DFT results

When Ga4GeSb2Se in I-42m is calculated with HSE06, the calculated VBM–CBM gap is 0.71 eV.

When orthorhombic Cu2ZnGeSe2S2 in Pmn21, #31 is calculated with HSE06, the calculated VBM–CBM gap is 1.46 eV. When Cu2ZnGeSe2S2 (alloy, I-4) is measured, the band gap is 1.69 eV (film, external quantum efficiency edge).

When BaTiSi3O9 in P-6c2 is calculated with r2SCAN0, the calculated VBM–CBM gap is 6.26 eV.

We ran HSE06 on orthorhombic LaCoB3O7 in Cmme, #67 and found that its calculated VBM–CBM gap is 4.17 eV.